First-principles data

ordered Cs2CaMg0.5Zn0.5As2 (I-42m, no. 121) by GGA-PBEsol (remark: doubtful) → mean electronic relative permittivity 7.489, long-wavelength refractive index (mean over directions) 2.737
MgCdHgZnTe4 (Pm) by GGA-PBEsol (remark: doubtful) → mean electronic relative permittivity 9.225, long-wavelength refractive index (mean over directions) 3.037
zinc blende ZnSe by r²SCAN+D3(BJ) → mean electronic relative permittivity 6.389, long-wavelength refractive index (mean over directions) 2.528, birefringence (extraordinary less ordinary index) 0.000; vs experimental value: electronic permittivity = 5.9, refractive index = 2.6 (cubic, single crystal, at 633 nm)
ordered KNa0.5Li0.5Te0.75Se0.25 (Fmm2, no. 42) by r²SCAN+D4 → mean electronic relative permittivity 3.885, long-wavelength refractive index (mean over directions) 1.971